- manganese selenide MnSe (No. 194): r2SCAN, quasi-harmonic to first order, at constant pressure, with the electrons' part, if any heat capacity at constant pressure at 300 K (r2SCAN) 49.4 J/(mol K) [measured: MnSe (Fm-3m): heat capacity = 51 J/(mol K) (298.15 K, evaluated compilation)]
- Zr13Co2 (P-1): r²SCAN energy above the convex hull 85 meV/atom, atomization energy per atom 5.56 eV/atom, electronic DOS g(E_F) 0.99 per eV per atom, unrenormalized Sommerfeld coefficient γ_0 35.1 mJ/(mol K²), mass per unit volume 6.66 g cm⁻³